crystal; space group; case; theory; remark; result; measured
IrSb3; Im-3; -; SCAN; -; E_form -0.43 eV per atom; formation enthalpy -0.4716 eV/atom (powder, high-temperature direct synthesis calorimetry)
Li₄CoCrO₆; C2, monoclinic; -; r2SCAN+U shifted to the HSE06 gap; -; "index of refraction along c at a wavelength of 589 nm 2.24; refractive index at 589 nm normal to the bc plane 2.56; index of refraction along b at a wavelength of 589 nm 2.57"; -
SrMg₂O₃; Immm, orthorhombic; temperature: 300 K; DFT-r2SCAN; -; "size of cubic forces relative to harmonic forces in per cent for classical thermal motion 14; % of heat-carrying phonon scattering from 4ph processes 9; percentage contribution of tunneling to thermal conductivity 3"; -
79HfO₂-15ZrO₂-6BaO glass (mol%); -; -; DFT-r2SCAN; a learned potential made the glass; total dielectric constant (electronic + ionic) 19.280; -
TaWMoP3; Cm; -; MS-PBEl; doubtful: it includes the strain energy of another functional's geometry; E_form -0.58 eV per atom; -
Cr₃Nb₅Se₂₀; Pm, monoclinic; -; r2SCAN+rVV10; -; computed band gap 0.00 eV; -
ZrGe₂S₅Te; Cm, monoclinic; -; MACE-MPA-0 (machine-learned potential); doubtful: it includes the strain energy of another functional's geometry; Ge₃S₅Te–Zr₃S₅Te mixing energy (P31m endmembers as reference) 15.72 meV atom⁻¹; -
CaS₂C₂O₆F₆; R3̄, rhombohedral; -; r2SCAN+D3(BJ); -; average volume per atom 15.1 Å^3/atom; -
L12-ordered Au₃Cu; -; uniaxially strained by -1.5% along [111]; DFT-r2SCAN; -; average volume per atom 16.1 Å^3/atom; unstrained Au3Cu (Pm-3m): volume 15.58 Å³/atom (diffraction)
RbNa₂BO₃; Pmmn, orthorhombic; p-type carriers; r2SCAN+SOC; -; "maximum power factor divided by relaxation time at room temperature 9.8 ×10¹⁰ W/(m K² s); maximum power factor divided by relaxation time at 600 K 21 ×10¹⁰ W/(m K² s); maximum power factor divided by relaxation time at 900 K 24 ×10¹⁰ W/(m K² s)"; -
Rb₄H₄TeSSe₂; Cm, monoclinic; -; DFT-r2SCAN; -; average volume per atom 30.2 Å^3/atom; -
PSI; P2₁2₁2₁, orthorhombic; -; r2SCAN+rVV10; -; "distance to the convex hull 6 meV atom⁻¹; cohesion energy 2.84 eV per atom; mass density 3.62 g/cm3; ΔE_f with SOC -0.140 eV per atom"; -
Ca2YRuO6; P21/c; -; DFT-r2SCAN; -; stiffness coefficient c46 7.1 GPa; -
potassium fluoroselenite; P2₁/m, monoclinic; -; r2SCAN+SOC; -; "spin splitting ΔE_VB 0.00 meV; coefficient α of the SOC-induced valence-band spin splitting 0.00 eV Å; conduction-band spin splitting 0.00 meV; spin-splitting coefficient α for conduction electrons 0.00 eV Å"; -
BaLaAuTe₃; Cmcm, orthorhombic; (001) face, outermost layer half a plane of BaAuTe, subsurface Te; r2SCAN+rVV10; -; "outward displacement of the outermost Ba atoms relative to the slab centre -0.60 angstrom; outward displacement of the outermost Te atoms relative to the slab centre 0.35 angstrom; outward displacement of the outermost Au atoms relative to the slab centre -0.55 angstrom"; -
Hf₃Ge₂; P4/mbm, tetragonal; arsenic dissolved at low concentration; DFT-r2SCAN; it replaces Ge; "dissolution enthalpy under solute-saturated conditions 0.04 eV; ΔV -0.6 Å³ per solute atom"; -